{"formula": "P63/mmc MnTe(0001) on F-43m SiGe(110)", "xc": "r²SCAN+rVV10 with HSE06 band edges", "E_v(MnTe) - E_v(SiGe) [eV]": -0.0812, "E_c(MnTe) - E_c(SiGe) [eV]": -0.0243}
{"formula": "orthorhombic CaCl₂(100) grown on hexagonal MoS₂(0001)", "xc": "r²SCAN+rVV10 with HSE06 band edges", "E_v(CaCl₂) - E_v(MoS₂) [eV]": -3.10, "E_c(CaCl₂) - E_c(MoS₂) [eV]": 2.50}
{"formula": "orthorhombic BiB₃O₆", "sg": "Pca2₁", "case": "O vacancy, at (0.21, 0.31, 0.54), Wyckoff 4a", "xc": "r²SCAN with HSE06 band edges", "(0/2+) thermodynamic transition level above the valence band edge [eV]": 3.54, "(0/2+) thermodynamic transition level below the conduction band edge [eV]": 1.83, "(-/0) thermodynamic transition level above the valence band edge [eV]": 4.74, "(-/0) thermodynamic transition level below the conduction band edge [eV]": 0.64, "(2-/-) thermodynamic transition level above the valence band edge [eV]": 4.81, "(2-/-) thermodynamic transition level below the conduction band edge [eV]": 0.56}
{"formula": "orthorhombic Au₂O₃(110)/cubic Ge(110) interface, lattice match 2", "xc": "r²SCAN+rVV10", "minimum interfacial distance [Å]": 1.78}
{"formula": "monoclinic La₁₁Cu₄Si₆", "sg": "C2/m", "xc": "r²SCAN", "elastic tensor component C46 [GPa]": 2.4}
{"formula": "monoclinic CeMoBO₆", "sg": "P2₁/c", "xc": "HSE", "theoretical minimum vertical gap between the valence and conduction bands [eV]": 3.05}
{"formula": "orthorhombic Fe₆Co₂PdPtNi₆", "sg": "Fmm2", "xc": "GAM", "total magnetic moment per atom [Bohr magnetons per atom]": 1.63}
{"formula": "cubic TlAlO₂", "sg": "Fd-3m", "xc": "r²SCAN", "incompressibility [GPa]": 107}
{"formula": "cubic ScNi", "sg": "Pm-3m", "xc": "rVV10", "volume [Å^3/atom]": 16.0, "experimental value": "volume = 15.94 Å³/atom (diffraction)"}
{"formula": "ZrCrSb", "sg": "Pnma", "case": "+0.8% uniaxial strain along [010]", "xc": "HSE", "maximum site-projected spin moment [Bohr magnetons]": 3.665}
{"formula": "orthorhombic Cd₂ZnS₃", "sg": "Cmc2₁", "xc": "GGA-PBEsol", "frequency of the lowest Γ-point optical mode (negative values denote imaginary frequencies) [cm-1]": 37.75, "average lattice thermal conductivity at 300 K [W/(m·K)]": 7.933, "direction-averaged lattice contribution to the thermal conductivity at 300 K with every element isotopically pure [W/(m·K)]": 8.269}
{"formula": "Nd2MgIrO6", "sg": "P21/c", "xc": "r²SCAN", "remark": "4f levels left out", "E_hull [meV/atom]": 0.0, "volumetric mass density [g/cm3]": 8.22, "total mag. moment w/o 4f contribution [μB per formula unit]": 0.00, "formation energy per atom including spin-orbit coupling [eV atom⁻¹]": -2.741}
{"formula": "orthorhombic TmB₁₈C₃(0 5 1) surface", "sg": "Imm2", "xc": "r²SCAN", "remark": "may be polar", "surface formation energy [J/m2]": 2.93}
{"formula": "rhombohedral ZrTi₄N₂", "sg": "R-3m", "xc": "r²SCAN", "d_NN(Ti–N) [Å]": 2.07, "minimum Zr–Zr interatomic distance [Å]": 3.01}
{"formula": "orthorhombic Cu₄Se₅S", "sg": "Pmmn", "xc": "r²SCAN", "incompressibility [GPa]": 72}
{"formula": "Sc3HfZr4N8", "sg": "R-3m", "xc": "r²SCAN", "reflectance trough wavelength [nm]": 460, "minimum reflectance of the dip [%]": 3}
{"formula": "NbPt", "sg": "Amm2", "case": "-0.5% uniaxial strain along [001]", "xc": "r²SCAN", "frequency of the lowest Γ-point optical mode (negative values denote imaginary frequencies) [cm-1]": 75.77}
{"formula": "rhombohedral Eu₆SeO₁₂", "sg": "R-3", "xc": "HSE", "theoretical E_g [eV]": 3.06}
{"formula": "rhombohedral CaUO₄", "case": "p-type conduction", "xc": "HSE06 with spin–orbit coupling", "S (600 K, doping 1e+18 cm⁻³) [μV/K]": 846, "S (600 K, doping 1e+19 cm⁻³) [μV/K]": 647, "S (600 K, doping 1e+20 cm⁻³) [μV/K]": 449, "S (600 K, doping 1e+21 cm⁻³) [μV/K]": 250}
{"formula": "La8GeSe3S4", "sg": "R-3m", "xc": "r²SCAN+rVV10", "ΔE_f [eV atom⁻¹]": -2.23}
{"formula": "monoclinic Ba₂CaAl₂As₄", "sg": "C2/m", "case": "at 600 kelvin", "xc": "r²SCAN+rVV10", "phonon frequency below which 50% of the heat is carried [cm-1]": 46, "phonon frequency below which 90% of the heat is carried [cm-1]": 130}
{"formula": "tetragonal Gd₂Y₂O₄TeCl₂", "sg": "I4/mmm", "xc": "r²SCAN", "ΔE_f [eV atom⁻¹]": -3.31}
{"formula": "orthorhombic Bi₄Ti₃O₁₂", "sg": "Aea2", "xc": "r²SCAN shifted to the HSE06 gap", "n (E ∥ a, λ = 589 nm)": 2.51, "RI at 589 nm (along b)": 2.45, "index of refraction for c-polarized light (589 nm)": 2.44, "experimental value": "Bi4Ti3O12 (phase not stated): refractive index = 2.59 (single crystal)"}
{"formula": "hexagonal BaCuSn", "sg": "P-6m2", "case": "at the lattice parameters of BaAuSn", "xc": "AM05", "electronic density of states near the Fermi level (within about 0.2 eV) [states/eV per atom]": 0.555, "average electron speed at the Fermi level [10⁵ m/s]": 4.275}
{"formula": "olivine-type Ca₂GeO₄", "case": "at 300 kelvin", "xc": "r²SCAN", "phonon frequency below which 50% of the heat is carried [cm-1]": 66, "phonon frequency below which 90% of the heat is carried [cm-1]": 148}
{"formula": "Sc3Zn8", "sg": "Immm", "xc": "r²SCAN", "ΔE_f [eV atom⁻¹]": -0.35}
{"formula": "La5Bi2O12", "sg": "C2/m", "xc": "r²SCAN", "elastic tensor component C46 [GPa]": 2.8}
{"formula": "monoclinic K₄(CO₃)₂·3H₂O", "sg": "C2/c", "xc": "r²SCAN+rVV10 and r²SCAN", "Fröhlich coupling constant α for electrons": 4.78, "electron polaron stabilization energy [meV]": 201, "polaron effective mass m*_p (electron) [m0]": 2.3, "Fröhlich electron-phonon coupling parameter for holes": 15.4, "averaged LO-phonon energy E_LO [meV]": 39}
{"formula": "rhombohedral C₇N", "sg": "R3m", "xc": "r²SCAN", "ΔE_f [eV atom⁻¹]": 0.15}
{"formula": "rhombohedral LiFe₆Ge₄", "sg": "R-3m", "xc": "r²SCAN", "V_zz(Li) [×10²¹ V/m²]": -0.02, "V_zz(Fe) [×10²¹ V/m²]": -6.05, "asymmetry parameter η of the Fe EFG tensor": 0.23}
{"formula": "Ra3RuO6", "sg": "C2/m", "xc": "r²SCAN", "remark": "the magnetic order is undecided", "maximum magnetic moment on an individual atom [Bohr magnetons]": 1.07, "μ_0M_s [T]": 0.13, "FM stabilisation energy against the most favourable competing order [meV per magnetic atom]": 0.0}
{"formula": "trigonal MgSnTeO₆", "sg": "P312", "xc": "r²SCAN", "volumetric mass density [g/cm3]": 5.756, "mean distance to the closest neighbouring atom [Å]": 1.977, "lattice constant a [Å]": 5.194, "length of lattice vector c [Å]": 4.528, "⟨d_NN⟩ (Mg site, 6-fold coordination) [Å]": 2.180}